Simulation summary

TiNiSi-type CoMnSi (+2% uniaxial strain parallel to [010]) was studied in PBEsol, where its atomic volume equals 11.5 Å³/atom. When unstrained CoMnSi (Pnma) is measured, the volume is 12.27 Å³/atom (diffraction).